crystal & symmetry & case & method & remark & result & measured \\
\hline
Rb3Sb & Fm-3m & on the lattice of K3Sb & DFT-PBEsol & without LO-TO splitting & maximum zone-center phonon frequency (no LO-TO splitting) 99 cm-1 & - \\
SrFeScO4 & C2/m & - & r2SCAN+U+rVV10 & - & density 5.02 g/cc & - \\
LuThS2 & R-3m & - & PBEsol with the coupling to phonons & - & Sommerfeld constant γ 6.35 mJ/(mol K²) & - \\
SrZrGeO5 & C2/c & - & DFT-HSE06 & - & theoretical energy gap 5.52 eV & - \\
cobalt dioxide (CoO2) & R-3m & - & r2SCAN+U & - & max. atomic moment 1.05 Bohr magnetons; magnetisation μ0M 0.00 T; ferromagnetic stabilization energy relative to the lowest competing magnetic order -18.1 meV per magnetic atom & - \\
Lu2HgF8 & Cm & - & an optimally tuned hybrid (PBE-based) & - & tuned short-range exact-exchange mixing parameter 45.0 %; mean-square spread of the Wannier orbital chosen for optimal tuning 0.32 Å² & - \\
LiTaSe2 & R3m & - & DFT-r2SCAN & - & bulk modulus B0 73 GPa & - \\
LiBPO4F & Cc & - & DFT-HSE06 & - & theoretical energy gap 8.52 eV & - \\
Ge3Si & R3m & Bi substituting for Ge (next to 4 Ge), 1 in 21 & GFN1-xTB (tight binding) & - & theoretical E_LUMO − E_HOMO 0.000 eV & - \\
CsVS2 & I-42d & - & DFT-PBE & - & max. atomic moment 1.62 Bohr magnetons; magnetisation μ0M 0.19 T; magnitude of the spin polarization at the Fermi level 100 %; ferromagnetic stabilization energy relative to the lowest competing magnetic order 53 meV per magnetic atom & - \\
SrZnF4 & Cmc21 & - & DFT-r2SCAN & - & optical dielectric constant 2.28; frequency of the lowest Γ-point optical mode 65 cm-1; highest phonon frequency at Γ with the non-analytical term correction 506 cm-1; mean infrared-active phonon frequency 94 cm-1 & - \\
vanadium ditelluride (VTe2) & - & 2D sheet, parallel-stacked bilayer with Te in the hollow position & rev-vdW-DF2 & - & maximum spin magnetic moment on a single atom 0.929 Bohr magnetons & - \\
NbTi3O8 & P2/m & biaxial ε∥ = -1%, (010) plane & DFT-r2SCAN & - & a 4.619 angstrom; unit-cell parameter b 2.998 angstrom; unit-cell parameter c 9.243 angstrom; density 4.730 g/cc; mean distance to the closest neighbouring atom 1.962 angstrom; shortest O–X distance (X in the first shell) 1.938 angstrom & - \\
rutile SnO2 & P42/mnm & started as Pnnm & DFT-PBEsol & - & frequency of the lowest Γ-point optical mode (negative values denote imaginary frequencies) 103.0 cm-1; lattice thermal conductivity at 300 K, averaged over x, y and z 38.48 W/m·K; κph(300 K) perpendicular to the c axis 32.24 W/m·K; phonon thermal conductivity along the c-axis at 300 K 50.98 W/m·K; average lattice thermal conductivity of the isotopically pure crystal at 300 K 40.58 W/m·K & thermal conductivity 30.4 W/(m K) (328 K), thermal conductivity 55 W/(m K) (rutile, in the basal plane), thermal conductivity 51.4 W/(m K) (tetragonal, single crystal, along c, 298 K, laser flash) \\
Sr5Fe6O18 & R3m & - & DFT-r2SCAN & - & max. atomic moment 3.51 Bohr magnetons; magnetisation μ0M 0.33 T; ferromagnetic stabilization energy relative to the lowest competing magnetic order -39.4 meV per magnetic atom & - \\
alpha-Ti & P63/mmc & at 6 GPa & GFN1-xTB (tight binding) & - & frequency of the lowest Γ-point optical mode (negative values denote imaginary frequencies) 155.7 cm-1 & - \\
sodium (Na) & Im-3m & - & PET-OMAD-S (machine-learned potential) & - & cell volume per atom 36.2 Å³ per atom & volume 37.98 Å³/atom (78 K, diffraction) \\
ordered ZnS0.5Te0.5 & R3m & (11-20) slab, 8.1 Å thick film & HSE06@PBE & - & E_vac − E_CBM 3.25 eV & - \\
Sc2SnSe4 & Pnma & - & DFT-HSE06 & - & theoretical minimum direct band gap 1.75 eV & - \\
SrPb2As2 & R-3m & - & rev-vdW-DF2 & - & net magnetic moment μ 0.00 μ_B/atom & - \\
half-Heusler lithium zinc phosphide & - & - & B3LYP & - & theoretical energy gap 2.54 eV & band gap 2.04 eV (optical measurement at room temperature) \\
Na2YCo3O8 & R-3m & double counting: following, kelvin: 600 & PBEsol+DMFT at 600 K & - & proportion of states on the magnetic ions at the poorer edge of the DMFT band gap, defined as 0 if the gap is absent or set by a broad band 0.0 % & - \\
KSc2F7 & Cmmm & - & GW (G₀W₀@r2SCAN) & - & theoretical energy gap 10.94 eV & - \\
Sb4O5 & P3m1 & - & r2SCAN with independent particles and HSE06's gap & - & ε∞ (IPA) 4.64; Abbe no. 10.0; spread in the absorption edge across light polarizations 0.00 eV; theoretical maximum solar cell efficiency for a film 500 nm thick 3.1 %; α(589 nm) 0.00 per μm & - \\